{"formula": "IrI2F2", "sg": "Cmmm", "xc": "rev-vdW-DF2", "magnetization M [μ_B/atom]": 0.00}
{"formula": "MnCrWO6", "sg": "Pc", "xc": "r²SCAN+U", "magnetization M [μ_B/atom]": 0.00}
{"formula": "otavite (CdCO3)", "sg": "R-3c", "case": "-0.75% uniaxial strain along [0001]", "xc": "DFT-PBEsol", "total energy per atom referenced to zero strain [meV/atom]": 0.141, "uniaxial stress σ (positive in tension) [GPa]": -0.481}
{"formula": "CaBeSi", "sg": "P63/mmc", "xc": "r²SCAN+rVV10", "ρ_calc [g/cc]": 2.26, "E_coh [eV per atom]": 4.05, "DOS(EF) [per eV per atom]": 0.212}
{"formula": "as-grown cubic BN with 10^19.3 cm⁻³ Be doping (growth conditions: 1700 °C, anion share 1)", "xc": "r²SCAN", "log10 hole carrier concentration (cm-3)": 18.70, "log₁₀ of the solute saturation concentration in cm⁻³": 19.79, "dopant chemical potential relative to saturation [eV]": -0.395}
{"formula": "VO2(M1)", "sg": "P21/c", "xc": "r²SCAN+U", "theoretical minimum direct band gap [eV]": 0.72}
{"formula": "TeO2", "sg": "P21/c", "xc": "DFT-r2SCAN", "highest hole effective mass in any crystal direction [mₑ]": 3.65, "splitting between the top two valence bands at the VBM [eV]": 0.34, "smallest vertical gap to the next band up among states near the conduction band edge [eV]": 0.44, "minimum energy spacing between the highest and second-highest valence bands near the band edge [eV]": 0.18, "average in-plane hole effective mass (r2SCAN) [mₑ]": 0.99}
{"formula": "LaAuGe", "sg": "P63mc", "case": "at 1.5 GPa", "xc": "DFT-r2SCAN", "a [angstrom]": 4.475, "lattice parameter c [angstrom]": 8.129, "ρ_calc [g/cc]": 9.622, "mean nearest-neighbor separation [angstrom]": 2.791, "minimum first-shell distance around Ge [angstrom]": 2.599, "longest Ge–neighbour distance in the first coordination sphere [angstrom]": 2.599, "experiment": "LaAuGe (P63mc) at ambient pressure: a = 4.462, c = 8.161 Å (diffraction)"}
{"formula": "Sm2O3", "sg": "P6322", "xc": "DFT-r2SCAN", "enthalpy of formation [eV per atom]": -3.29, "experiment": "Sm2O3 (phase not stated): formation enthalpy = -1823 kJ/mol, or -3.7788 eV/atom (298 K)"}
{"formula": "LaRhSi3", "sg": "I4mm", "xc": "DFT-r2SCAN", "enthalpy of formation [eV per atom]": -0.86}
{"formula": "scheelite-type YVO4", "xc": "DFT-r2SCAN", "ρ_calc [g/cc]": 4.78, "signed distance to the hull of all other phases (positive above) [meV/atom]": 23, "E_coh [eV per atom]": 6.63, "experiment": "YVO4 (I41/amd): density = 4.22 g/cm³ (298 K)"}
{"formula": "Mg2PdAg", "sg": "Cmmm", "case": "under +1.2% of biaxial strain in the (110) plane", "xc": "PW91", "mean density of states in a window of roughly ±0.4 eV centred on EF [states/eV per atom]": 0.346}
{"formula": "Zr2Br3Cl", "sg": "Pm", "xc": "DFT-HSE06", "theoretical minimum direct band gap [eV]": 1.22}
{"formula": "orthorhombic SiS2", "xc": "r²SCAN+rVV10", "magnetization M [μ_B/atom]": 0.00}
{"formula": "BaS2", "sg": "I4/mcm", "xc": "an independent-particle absorption spectrum (r²SCAN+rVV10, shifted to HSE06's gap)", "optical anisotropy Δn (589 nm)": 0.197, "real part of the complex refractive index at 589 nm": 2.34, "theoretical offset of the absorption edge above Eg [eV]": 0.54}
{"formula": "BaSbAs", "sg": "Cmcm", "xc": "r²SCAN+rVV10", "ρ_calc [g/cc]": 5.83, "signed distance to the hull of all other phases (positive above) [meV/atom]": 15, "E_coh [eV per atom]": 3.64, "DOS(EF) [per eV per atom]": 0.34}
{"formula": "chalcopyrite ZnSiP2", "sg": "I-42d", "xc": "DD-RSH-CAM with spin-orbit coupling", "theoretical E_gap [eV]": 2.03, "experiment": "band gap = 2.1 eV (chalcopyrite)"}
{"formula": "Li4Mg2Pt3Ge3", "sg": "P3m1", "xc": "r²SCAN, from the optical spectrum", "ωp,intra [eV]": 6.35}
{"formula": "Cs5Rb3Ca4Cl16", "sg": "Pmc21", "case": "no spin", "xc": "r²SCAN+rVV10", "enthalpy of formation [eV per atom]": -2.55}
{"formula": "HoCu3Br6", "sg": "R3", "xc": "DFT-r2SCAN", "remark": "4f moments left out", "magnetization M [μ_B/atom]": 0.00}
{"formula": "ZrTe2", "sg": "P-3m1", "case": "sheet, 1 layer", "xc": "DFT (LDA)", "cleavage energy Ecl [J/m^2]": 0.31}
{"formula": "LiCuFeF6", "sg": "P42nm", "xc": "r²SCAN+U", "ρ_calc [g/cc]": 4.01, "signed distance to the hull of all other phases (positive above) [meV/atom]": 18}
{"formula": "CaSiN2", "sg": "Pca21", "case": "gap: G0W0", "xc": "G₀W₀@r²SCAN", "minimum vertical gap from one-shot GW before the excitonic correction [eV]": 6.04}
{"formula": "PtCuBe4", "sg": "F-43m", "xc": "anisotropic Eliashberg theory in PBEsol", "superconducting transition temperature from anisotropic Eliashberg theory [K]": 0.0}
{"formula": "Mg6NiGa2", "sg": "P-62m", "xc": "DFT-PBE", "spin polarization of the current (negative for minority spin) [%]": 0.0}
{"formula": "BaSi5PN9", "sg": "Pmn21", "xc": "DFT-r2SCAN", "ρ_calc [g/cc]": 3.81, "signed distance to the hull of all other phases (positive above) [meV/atom]": 53, "E_coh [eV per atom]": 5.70}
{"formula": "InB3N4", "sg": "P-43m", "xc": "GFN1-xTB (tight binding)", "theoretical minimum vertical band gap [eV]": 3.892}
{"formula": "Tl2BaSnSe4", "sg": "I-42m", "xc": "DFT-HSE06", "theoretical minimum direct band gap [eV]": 1.65}
{"formula": "Mg2Ni4GeO8", "sg": "I4/mmm", "xc": "r²SCAN+U", "enthalpy of formation [eV per atom]": -1.89}
{"formula": "double perovskite Sr2InTaO6", "xc": "DFT-HSE06", "theoretical E_gap [eV]": 5.89, "experiment": "band gap = 3.84 eV (powder, diffuse reflectance)"}
{"formula": "WVC2", "sg": "P-6m2", "xc": "DFT-r2SCAN", "average volume per atom [A^3/atom]": 9.9}
{"formula": "rock-salt NaCl", "case": "at 2 GPa", "xc": "HSE06@PBE", "theoretical E_gap [eV]": 6.78, "experiment": "NaCl (Fm-3m) at ambient pressure: band gap = 9.1 eV"}